Simulation summary

Formula, Space group, System, Method, Remark, Result, measured
Sc2SnAs (scandium tin arsenide), "Cmcm, #63", -, r2SCAN meta-GGA, -, bulk modulus B 81 GPa, -
CrNi2Pt3, Cmmm, -, r2SCAN meta-GGA, -, magnetic moment 0.26 μB/atom, -
Ca3(BO3)P, P63/mmc, at 600 K, r2SCAN meta-GGA, -, phonon thermal conductivity in the a direction inside one 100 nm grain 1.6 W/m·K; intragrain lattice thermal conductivity along b for a grain size of 100 nm 1.6 W/m·K; intragrain lattice thermal conductivity along c for a grain size of 100 nm 1.5 W/m·K, -
Ho2O3 (holmium oxide), "Ia-3, #206", at 300 K, r2SCAN meta-GGA, -, cubic anharmonic force as a percentage of the harmonic force at classical thermal displacements 14; four-phonon scattering as a percentage of all scattering of heat-carrying phonons 2; 100 × κC/(κP + κC) 6, -
stannite Cu2ZnSiTe4, -, gap: HSE06, "Meep, on r²SCAN+rVV10 with the gap of HSE06", -, reticle-induced offset in best focus between two pitches 6.1 nm; dense-line contrast of the mask 95.6 %, -
stannite CuZn2GaSe4, -, -, r2SCAN meta-GGA, -, me* in the ab plane 0.12 m_0; electron effective mass along [001] 0.12 m_0, -
Sr5Fe3F19 (strontium iron fluoride), "Cc, #9", -, r²SCAN+U, -, computed lowest direct bandgap 3.53 eV, -
intermetallic Y2Cu6Ga, "P-3m1, #164", -, r2SCAN meta-GGA, -, "width of the hyperbolic frequency range 0.00 eV; mean ε2 over 800–2500 nm (interband only, no Drude term) 52", -
intermetallic K5Hg3Sn2Bi(0 0 1) surface, "Cmc21, #36", -, r²SCAN+rVV10, -, surface formation energy 0.22 J/m^2, -
La2TiCuAs2O2, "P-4m2, #115", -, r2SCAN meta-GGA, -, V/N 18.9 A^3/atom, -
Cs2KRuCl6, Fm-3m, -, r²SCAN+rVV10, -, energy above the ground-state hull 11 meV atom⁻¹; cohesive energy (E_coh) 3.48 eV/atom; D_calc 3.48 g/cm3, -
intermetallic Cu2AuIn4, "C2/m, #12", -, r2SCAN meta-GGA, -, lowest Γ-point phonon frequency excluding acoustic modes (imaginary reported as negative) 62.31 cm-1, -
ordered CaIn4.5Ga0.5, "P4/mmm, #123", -, r2SCAN meta-GGA, -, unscreened Drude ħω_p 5.88 eV; smallest principal value of unscreened ħω_p 4.75 eV; lowest plasmon energy 11.49 eV; plasmonic figure of merit −ε′/ε″ at 633 nm 2.1; solar absorptance αs (opaque) 15 %; luminous transmittance of a 10 nm thick film 18 %, -
perovskite SmTaON2, -, -, r²SCAN+rVV10, -, shear modulus G 130 GPa; modulus of elasticity 332 GPa, -
Ta4Ga2CN, "P-3m1, #164", -, HSE06 hybrid DFT, "doubtful: the k-mesh, or the interpolation on it, may be too coarse", electronic DOS in a window of about ±0.2 eV centered on the Fermi energy 0.228 states/eV per atom, -
SnO2, -, "O migration by the vacancy mechanism, rutile, charge +2", CCSD(T) embedded in RPA+, not checked against measurements, 2NN hop barrier (d = 2.92 Å) 1.41 eV, -
narsarsukite (Na2TiSi4O11), -, -, r2SCAN meta-GGA, -, magnitude of the Ti quadrupole coupling constant 28.6 MHz; highest-frequency Ti NQR line 6.12 MHz; electric field gradient (EFG) Vzz at silicon nuclei -2.82 ×10²¹ V/m²; η of the EFG at Si 0.31, -
KSrCu2Cl6 (potassium strontium copper chloride), "P-1, #2", -, r²SCAN+rVV10, -, μ0M 0.040 T; spin polarization at EF -100 %, -
intermetallic Y3Mg3Au2Zn, "P-62m, #189", -, r2SCAN meta-GGA, "metallic, and in good metals electrons carry most of the heat", Pugh's ratio B/G 2.46; longitudinal sound velocity 4.09 km s⁻¹; transverse sound velocity 2.10 km s⁻¹; vm 2.35 km s⁻¹; θD 248 K; amorphous limit of the lattice thermal conductivity 0.58 W/m·K, -
HfCu4Be, R3m, -, r2SCAN meta-GGA, -, reflectivity at 450 nm 58 %; reflectivity at 550 nm 64 %; reflectivity at 633 nm 70 %; reflectivity at 650 nm 71 %, -
BaInVF6 (barium indium vanadium fluoride), "P3m1, #156", -, r²SCAN+U, -, ferroelectric switching barrier (upper bound) 271 meV atom⁻¹, -
CuAu-ordered Ga2SbAs, P-4m2, -, r²SCAN+rVV10, -, C11 124 GPa; C12 21.9 GPa; C13 45.1 GPa; C33 102 GPa; C44 50.1 GPa; C66 28.3 GPa, -
MnF3 (manganese fluoride), "C2/c, #15", "(1 0 -1) face, F-terminated, with MnF beneath, from the bulk band edges", HSE06 hybrid DFT, -, VBM depth below vacuum 9.12 eV, -
HgGa2Se2 (mercury gallium selenide), "R-3m, #166", -, "r²SCAN, of the electrons alone, at long wavelengths", -, optical birefringence 0.176; refractive index n 2.689, -
Bi4V2O11 (bismuth vanadium oxide), "P21/c, #14", -, r2SCAN meta-GGA, -, energy of the self-trapped electron level below the conduction band edge 1.25 eV; self-trapping energy EST for electrons 0.47 eV, -
BaMg2Si2O7, "C2/c, #15", "+2% uniaxial strain along [100], other dimensions held", r²SCAN+D3(BJ)-ATM+SOC, -, mh* (harmonic average over directions) 5.766 m_0; elastic strain energy 1.638 meV atom⁻¹; uniaxial stress σ (positive in tension) 1.916 GPa, -
V2O5 (vanadium oxide), "P4/n, #85", -, "r²SCAN, of the electrons alone, at long wavelengths", -, optical birefringence 0.510; refractive index n 2.318, V2O5 (Pmmn): refractive index = 2.42
MgO (magnesium oxide), "I4/mcm, #140", -, r²SCAN0, -, V/N 9.2 A^3/atom, MgO (Fm-3m): volume = 9.34 Å³/atom (diffraction)
Ag3BiS4 (silver bismuth sulfide), "I-42m, #121", -, r2SCAN meta-GGA, -, E_form -0.11 eV/atom, -
Tb16GaP15 (terbium gallium phosphide), "Im-3m, #229", -, r2SCAN meta-GGA, -, D_calc 6.88 g/cm3; formation energy ΔEcp relative to the most competing phases 40 meV atom⁻¹; DOS at EF 0.20 per eV per atom, -
low-temperature 2H-BaMnO3, -, -, r²SCAN+U, -, one-dimensional rms displacement of Ba atoms at 298 K 0.102 Å; one-dimensional rms displacement of Mn atoms at 298 K 0.074 Å; one-dimensional rms displacement of O atoms at 298 K 0.091 Å, -
BaPbCoGe2 (barium lead cobalt germanide), "I4mm, #107", -, HSE06 hybrid DFT, -, computed bandgap 0.00 eV, -